monoclinic vanadium trioxide, start: r²SCAN+U
functional: G0W0@r2SCAN+U
band gap by G0W0 from r2SCAN+U: 1.14 eV
least direct gap within one spin by G0W0 from r2SCAN+U: 1.24 eV
splitting of the conduction edge between the spins by G0W0 from r2SCAN+U: 0.00 eV
splitting of the valence edge between the spins by G0W0 from r2SCAN+U: 0.00 eV
measured: band gap = 0.6 eV (at an unstated temperature)